Calculated properties

Task: estimate the HSE06 result for InTe (space group P63/mmc, No. 194).
Answer: computed band gap 1.0 eV
Measurements on InTe (P63/mmc) find a band gap of 1.8 eV (film, 2 layers, scanning tunnelling spectroscopy).

Task: estimate the HSE06 result for Mg2In2SeS4 (space group P-3m1, No. 164).
Answer: computed band gap 1.2 eV

Q: What does r2SCAN give for AcP2O6Cl (space group C2/c, No. 15)?
A: The computed band gap is 5.1 eV.

Task: estimate the HSE06 result for anatase TiO2 (space group I41/amd, No. 141).
Answer: computed band gap 3.7 eV
In experiments on it, the band gap is 3.18 eV (anatase).